Calculated properties

monoclinic Na3Sm2DySe6 (space group C2/m) by DFT-HSE06 (remark: 4f levels left out) -> computed Eg^dir 3.02 eV
rhombohedral dysprosium(III) formate (space group R3m) by DFT-HSE06 (remark: 4f levels left out) -> computed Eg^dir 5.86 eV
Sr3RuN3 (space group Cmcm) by DFT-HSE06 -> computed Eg^dir 0.93 eV
hexagonal ZnNi3O4 (space group P63/mmc) by r²SCAN+U -> computed Eg^dir 2.25 eV
C4H16Mn2N2O14P2 (space group P21/c) by DFT-HSE06 -> computed Eg^dir 3.76 eV
rhombohedral SrNi2V2O8 (space group R-3) by DFT-HSE06 -> computed Eg^dir 4.19 eV
rhombohedral Na2ScReO6 (space group R-3) by DFT-HSE06 -> computed Eg^dir 2.92 eV, computed band gap including spin-orbit coupling 2.85 eV, computed direct band gap with SOC 2.85 eV
cubic CsBC3BrF9 (space group P213) by DFT-r2SCAN -> computed Eg^dir 6.69 eV
CdAsP (space group I212121) by DFT-HSE06 -> computed Eg^dir 1.76 eV, density 5.05 g/cm3, decomposition energy ΔEd (compound minus competing phases) 37 meV/atom
tetragonal Tl2MgSnS4 (space group I-42m) by DFT-HSE06 -> computed Eg^dir 1.45 eV, computed band gap including spin-orbit coupling 1.24 eV
monoclinic LaAl3O6 (space group C2/m) by DFT-HSE06 -> computed Eg^dir 5.99 eV
rhombohedral Al3CrO6 (space group R3) by DFT-HSE06 -> computed Eg^dir 5.66 eV
rhombohedral AcAgTeSe (space group R-3m) by DFT-HSE06 -> computed Eg^dir 2.04 eV, computed band gap including spin-orbit coupling 1.75 eV, computed direct band gap with SOC 1.78 eV
orthorhombic tin(II) selenide (space group Pnma), using the r2SCAN-rVV10 relaxed structure by DD-r²SCANH with spin-orbit coupling -> computed Eg^dir 1.40 eV [experiment: smallest direct gap 1.05 eV (orthorhombic layered Pmcn, 300 K, polarised white-light reflection/transmission)]
SrAuF4 (space group I4/mcm) by DFT-HSE06 -> computed Eg^dir 3.11 eV, computed band gap including spin-orbit coupling 2.95 eV
ReBr4 (space group C2/m) by DFT-HSE06 -> computed Eg^dir 1.77 eV